Strontium
Ionization potential: 5.69 eV

Technetium
Ionization potential: 7.12 eV

Selenium
Ionization potential: 9.75 eV

Germanium
Ionization potential: 7.90 eV